{"compound": "NiRhPt2", "space_group": "I4/mmm", "method": "r2SCAN", "V_zz(Ni) [×10²¹ V/m²]": -1.69, "η_Q(Ni)": 0.00, "absolute value of the nuclear quadrupole coupling constant of nickel [MHz]": 6.61, "highest nuclear quadrupole resonance frequency of nickel [MHz]": 3.31, "V_zz(Rh) [×10²¹ V/m²]": -1.76, "η_Q(Rh)": 0.00}
{"compound": "La5YIn6", "space_group": "Immm", "method": "r2SCAN", "CIE 1976 lightness": 82, "a*": -3, "CIELAB b* (+ yellow, − blue)": 1, "CIE 1976 a,b chroma": 3}
{"compound": "Sc₃Al₅O₁₂", "space_group": "Ia-3d, #230", "method": "r2SCAN", "shear modulus [GPa]": 112, "Young's modulus E [GPa]": 282}
{"compound": "SrIrCuSi₂", "space_group": "I-4m2, #119", "method": "r2SCAN", "maximum ρλ over the transport axes [×10⁻¹⁶ Ω m²]": 15.0}
{"compound": "tetragonal hafnium tetrafluoride", "system": "at T = 600 K", "method": "r2SCAN", "κ_L along a [W/m-K]": 2.6, "b-axis lattice thermal conductivity [W/m-K]": 2.6, "phonon thermal conductivity parallel to c [W/m-K]": 3.9}
{"compound": "GaAlN₂", "space_group": "F-43m, #216", "method": "r2SCAN", "net magnetic moment μ [μB per atom]": 0.00}
{"compound": "Ca2Ag4ZnGa3", "space_group": "P-4m2", "method": "r2SCAN", "DOS(E_F) [per eV per atom]": 0.49}
{"compound": "geikielite (MgTiO3)", "space_group": "R-3", "method": "r²SCANh", "elastic stiffness coefficient c33 [GPa]": 292, "elastic stiffness coefficient c44 [GPa]": 88.2, "elastic stiffness coefficient c66 [GPa]": 103}
{"compound": "Ca₄MgIn₃", "space_group": "R-3m, #166", "method": "r2SCAN", "B_0 [GPa]": 35}
{"compound": "Ta₂NbO₇F", "space_group": "Cmmm, #65", "method": "r2SCAN", "average Bader volume per Ta atom [Å^3]": 8.7, "average Bader volume per Nb atom [Å^3]": 8.9, "average Bader volume per O atom [Å^3]": 13.3, "average Bader volume per F atom [Å^3]": 12.9}
{"compound": "CsAs2Se3", "space_group": "Pnma", "method": "r²SCAN+rVV10", "conduction-band effective mass [m0]": 0.58}
{"compound": "Zr₂SiAsTe₂", "space_group": "P-4m2, #115", "method": "r²SCAN+rVV10", "shear modulus [GPa]": 36.3, "Young's modulus E [GPa]": 87.6, "Poisson coefficient": 0.21, "density [g cm⁻³]": 6.42, "bulk modulus [GPa]": 39.5, "universal elastic anisotropy (A_U)": 2.5}
{"compound": "ScTi₂W₂MoC₆", "space_group": "R3m, #160", "method": "r2SCAN", "electrical resistivity due to phonon scattering at 300 K in the direction of highest conductivity, calculated with r²SCAN [uOhm cm]": 82.70, "resistivity anisotropy ρ_max/ρ_min (r2SCAN)": 13.83, "phonon-limited resistivity at 77 K from the Ziman formula (r2SCAN) [uOhm cm]": 17.93, "r2SCAN phonon-limited TCR at 300 K [% per K]": 0.405, "Drude relaxation time at 300 K (r2SCAN) [fs]": 6.8, "r2SCAN plasma frequency [eV]": 2.45}
{"compound": "P6/mmm BaAg5(0001) on Cmcm Zr3AlN(001)", "method": "r²SCAN+rVV10", "work of separation W_sep [J/m^2]": 2.40, "shortest interfacial contact distance [Å]": 2.50, "work function of BaAg₅ minus that of Zr₃AlN [eV]": 0.25}
{"compound": "VMoPt2", "space_group": "Cmmm", "method": "r2SCAN", "Néel transition temperature [K]": 436, "mean-field transition temperature T_MF [K]": 663, "spin-wave bandwidth [meV]": 652, "maximum magnon velocity v_max [km s⁻¹]": 170, "slowest magnon speed [km s⁻¹]": 63}
{"compound": "AgAuIn2O4", "space_group": "P-6m2", "method": "HSE06+SOC", "Seebeck coefficient along a at zero doping and T = 600 K [μV/K]": 18, "Seebeck coefficient along a at zero doping and T = 900 K [μV/K]": 15, "intrinsic c-axis thermopower at 600 K [μV/K]": -534, "intrinsic c-axis thermopower at 900 K [μV/K]": -377}
{"compound": "Ag₂HgGeS₄", "space_group": "Pc, #7", "system": "antisite Hg on the Ag sublattice, at (0.23, 0.32, 0.75) on Wyckoff site 2a, growth optimized to form this defect", "method": "r²SCAN with HSE06 band edges", "midgap formation energy [eV]": -0.06}
{"compound": "CsTl₂NbTe₄", "space_group": "I-42m, #121", "method": "PBEsol", "⟨ε_∞⟩": 8.555, "polarization-averaged long-wavelength refractive index": 2.925}
{"compound": "Sn2Se3S", "space_group": "P-1", "method": "HSE06+SOC", "intrinsic conductivity per unit relaxation time (σ/τ) at T = 600 K [×10¹⁸ per Ω m s]": 0.00044, "intrinsic conductivity per unit relaxation time (σ/τ) at T = 900 K [×10¹⁸ per Ω m s]": 0.027}
{"compound": "La₅InAl₄", "space_group": "P4/mmm, #123", "method": "r2SCAN", "width of the hyperbolic region [eV]": 0.00, "mean imaginary dielectric constant ε₂ due to interband transitions at wavelengths of 800 to 2500 nm": 39}
{"compound": "MnFeAl2", "space_group": "P4/mmm", "system": "+2% biaxial strain in the (100) plane, other dimensions held", "method": "LDA", "density of states N(E) averaged over approximately E_F ± 0.2 eV [states/eV per atom]": 0.895, "mean Fermi speed [10⁵ m/s]": 2.498, "spin polarization near the Fermi level [%]": -45.51, "maximum site-projected spin moment [μB]": 2.095}
{"compound": "Al₂CTe", "space_group": "I-42d, #122", "method": "r2SCAN", "max. EO coefficient r_ij [pm/V]": 0.82, "maximum electro-optic figure of merit n³r [pm/V]": 19.9, "maximum n³r/ε with ε along the applied field [pm/V]": 1.68}
{"compound": "CdZnS (Cd fraction 0.104)", "space_group": "P6₃mc, #186", "system": "configurationally random alloy", "method": "r²SCAN+rVV10", "mean nearest-neighbour Cd–S distance [Å]": 2.50, "mean nearest-neighbour Zn–S distance [Å]": 2.33}
{"compound": "Cs2CO3", "space_group": "P21/c", "method": "r2SCAN", "Frohlich constant for electrons": 5.12, "binding energy of the electron polaron [meV]": 143, "effective mass of the electron polaron [m0]": 2.3, "hole Fröhlich coupling constant": 29.1, "effective longitudinal optical phonon frequency [meV]": 26}
{"compound": "Ag₂GeTeS₂", "space_group": "Imm2, #44", "system": "Ho replacing Ag", "method": "r²SCAN+rVV10 with HSE06 band edges", "remark": "further charges may be stable; 4f levels left out", "charge-state transition level (0/2+) referenced to the VBM [eV]": 0.78, "charge-state transition level (0/2+) under the CBM [eV]": 0.21}
{"compound": "Ag₂Ga₂TeS₃", "space_group": "C2, #5", "method": "the study of doping limits (r²SCAN+rVV10, against HSE06's band edges)", "n-type pinning energy below the CBM [eV]": 0.67, "Fermi-level limit for hole doping, measured upward from the top of the valence band [eV]": 0.23, "larger of the n-type and p-type doping limits [eV]": 0.67}
{"compound": "Y₂CrO₆", "space_group": "I-42m, #121", "method": "r2SCAN", "static dielectric constant": 12.5}
{"compound": "calcium hydroxychloride (Ca(OH)Cl)", "space_group": "P6₃mc, #186", "system": "Ca interstitial", "method": "HSE06", "remark": "further charges may be stable", "charge-state transition level (0/2+) referenced to the VBM [eV]": 4.50, "charge-state transition level (0/2+) under the CBM [eV]": 2.39}
{"compound": "YSc(AsO4)2", "space_group": "I-4m2", "method": "r2SCAN", "average Y vibrational frequency ω_av [cm^-1]": 208, "average Sc vibrational frequency ω_av [cm^-1]": 234, "average As vibrational frequency ω_av [cm^-1]": 339, "average O vibrational frequency ω_av [cm^-1]": 462}
{"compound": "Sn₂PbTe₃", "space_group": "P6₃22, #182", "method": "r2SCAN", "E_form [eV/atom]": -0.29}
{"compound": "full-Heusler Pd₂MnSn", "method": "optB88-vdW", "cell volume per atom [Å³/atom]": 16.5, "measured": "volume = 16.25 Å³/atom (diffraction)"}
{"compound": "C10H14N8O4S2", "space_group": "P21/c", "system": "H vacancy, site 4e at 0.43 0.11 0.42", "method": "r²SCAN+rVV10 with HSE06 band edges", "zero-phonon line (ZPL) for hole capture at q = -1 [eV]": 2.73, "relaxation energy for hole capture in charge state -1 [eV]": 0.52, "average phonon energy for hole capture in charge state -1 [meV]": 139, "classical nonradiative hole-trapping barrier (defect charge -1 before capture) [eV]": 2.37, "PL band maximum ħω_max for radiative capture of a VBM hole in charge state -1 [eV]": 2.21, "luminescence band width at 300 K for capture of a hole by the defect with charge -1 [eV]": 0.64}